Calculated properties

1. Rb₃VTe₄ (I-43m): DFT-r2SCAN density 4.01 g/cc, cohesive energy per atom 2.90 eV atom⁻¹
2. Pt2CuAg (P4/mmm): rSCAN (remark: doubtful: it includes the strain energy of another functional's geometry) formation enthalpy 0.0 eV atom⁻¹
3. Ca₂CdCl₆ (C2/c): DFT-HSE06 computed band gap E_g 5.2 eV
4. MnPS₃ (C2/m): LDA+U largest local spin magnetic moment μ_spin 4.272 μ_B; vs observed: ordered moment 4.43 μB (for Mn, by neutron diffraction)
5. TiSBr (F-43m): rev-vdW-DF2 (remark: the magnetic order is undecided) maximum atomic magnetic moment μ_max 0.34 μ_B, volume magnetization μ_0M 0.00 T, abs(P(E_F)) 0.0 %, lowest energy among non-FM spin configurations, referenced to FM -5 meV per magnetic atom
6. Li₂(N₃)Cl (P2₁/m): DFT-PBE density 1.39 g/cc, energy relative to competing phases 21 meV atom⁻¹, cohesive energy per atom 4.11 eV atom⁻¹
7. smithsonite (ZnCO₃), at 5 gigapascals: DFT-PBEsol bulk modulus K 156 GPa; vs observed: ZnCO3 (R-3c) at ambient pressure: bulk modulus 124 GPa
8. PdBr₂ (R-3m), isolated sheet, 1-layer-thick film: DFT-r2SCAN average DOS within approximately ±0.2 eV of the Fermi level 2.175 states/eV per atom
9. cubic K₃Bi: DFT-r2SCAN effective mass of electrons 0.10 m₀
10. ScAlSi (Pnma): DFT-r2SCAN shear modulus G 68 GPa, Young's modulus E 167 GPa
11. Li₃Eu₄As₃F₂ (R3m): DFT-r2SCAN density 5.92 g/cc, energy relative to competing phases 54 meV atom⁻¹, cohesive energy per atom 3.87 eV atom⁻¹, density of states at the Fermi level 0.40 per eV per atom
12. GaAl₂N₃ (I4/mmm), (100) in-plane biaxial strain of -2.25%: DFT (LDA) E_strain 18.43 meV atom⁻¹, mean in-plane normal stress in the tension-positive convention -16.05 GPa
13. rock-salt SnSe (Fm-3m): r2SCAN+rVV10 (remark: doubtful: so small a gap may close between the k-points) computed band gap E_g 0.0 eV; vs observed: SnSe (orthorhombic, Pnma): band gap 0.9 eV
14. antifluorite Mg2Ge (Fm-3m): DFT-PBE computed minimum direct energy gap 0.949 eV; vs observed: smallest direct gap 1.64 eV
15. Cs3FeF6 (Fm-3m): DFT-HSE06 HSE06 band gap reduction on ferromagnetic spin alignment 0.20 eV, HSE06 energy gap of the FM spin configuration 5.13 eV
16. cubic TaC, biaxially strained by +1% in the (001) plane, cell otherwise fixed: SevenNet-l3i5 (machine-learned potential) E_strain 5.507 meV atom⁻¹, mean in-plane normal stress in the tension-positive convention 7.665 GPa
17. TiPt₂ (Immm): DFT-r2SCAN shear modulus G 82 GPa, Young's modulus E 220 GPa
18. Zn₂PBr (Pna2₁): DD-r2SCANH with spin-orbit coupling DD-r²SCANH direct–fundamental gap difference E_g,dir − E_g 0.00 eV
19. Al, (10-10) thin film, approximately 7 Å thick, with Ru on the outermost Al sites: DFT-PBE magnetization M 0.1 μB per atom
20. CsCl-type CaPd: PET-OMat-S (machine-learned potential) Hill shear modulus 9.88 GPa, E_Hill 27.90 GPa, elastic stiffness constant C11 55.41 GPa, elastic stiffness constant C12 51.47 GPa, elastic stiffness constant C44 24.30 GPa, Poisson's ratio ν_H in the Hill approximation 0.412
21. half-Heusler ScNiSb: DFT (LDA) V/N 18 Å³ per atom
22. 600 °C-grown GaP + 47% GaAs alloy (anion share 0.7, Mg dopant at 10^15.4 atoms/cm³): VASP (PBEsol) log10 p (cm^-3) 15.40, acceptor ionisation energy 0.0303 eV, supersaturation Δμ -0.641 eV
23. Ba (Im-3m), under uniaxial strain of -1.2% in the [111] direction: DFT-PBEsol lattice parameter along the a axis 4.864 Å, density 3.963 g/cc, mean NN distance 4.177 Å, shortest bond length from Ba to its first coordination sphere 4.177 Å, longest Ba–neighbour distance in the first coordination sphere 4.225 Å, average Poisson strain 0.060 %; vs observed: unstrained Ba (bcc, Im-3m): density 3.59 g/cm³ (293 K, X-ray diffraction); unstrained Ba (cI2, Im-3m): a = 5.025 Å
24. MnSe (P6₃mc): DFT-r2SCAN maximum atomic magnetic moment μ_max 4.26 μ_B, volume magnetization μ_0M 0.00 T, lowest energy among non-FM spin configurations, referenced to FM -122.8 meV per magnetic atom
25. Ga₂PAs (R-3m), lattice parameters set to Al₂PAs values: MACE-MPA-0 (machine-learned potential) elastic stiffness constant C44 62.26 GPa, Poisson's ratio ν_H in the Hill approximation 0.310, longitudinal wave velocity of the polycrystalline aggregate 5.318 km s⁻¹, polycrystalline transverse sound velocity 2.789 km s⁻¹, Debye temperature derived from elastic moduli 359.8 K
26. Ga₄P₃HS (Pmn2₁): r2SCAN+D4 effective mass of electrons 0.61 m₀
27. hexagonal ZnS, under uniaxial strain of -1% in the [0001] direction: DFT-PBE effective mass of electrons 0.17 m₀; vs observed: unstrained ZnS (P63mc): electron mass 0.28 m_e (experimental value quoted from Madelung's 1992 compilation)
28. AuCu3-type ThSn₃ (Pm-3m): r2SCAN, quasi-harmonic to first order average linear CTE at 300 K (r2SCAN) 17.3 ppm/K, r²SCAN mean coefficient of linear thermal expansion (CLTE) between 300 and 1000 K 17.6 ppm/K, thermodynamic Gruneisen parameter γ_th at T = 300 K from the r2SCAN meta-GGA 2.43, α_V B_T (300 K, r²SCAN) 3.77 MPa/K
29. KCaBO₃ (C2/m): DFT-r2SCAN formation enthalpy -2.8 eV atom⁻¹
30. SrMgO2 (P4/mmm): DFT (LDA) V/N 13 Å³ per atom
31. RbO₃Br (R3m), (0001) in-plane biaxial strain of -1%: DFT-PBEsol E_strain 0.715 meV atom⁻¹, mean in-plane normal stress in the tension-positive convention -0.490 GPa
32. CsLaCu₂Se₄ (Pc): r2SCAN+rVV10 magnetization M 0.0 μB per atom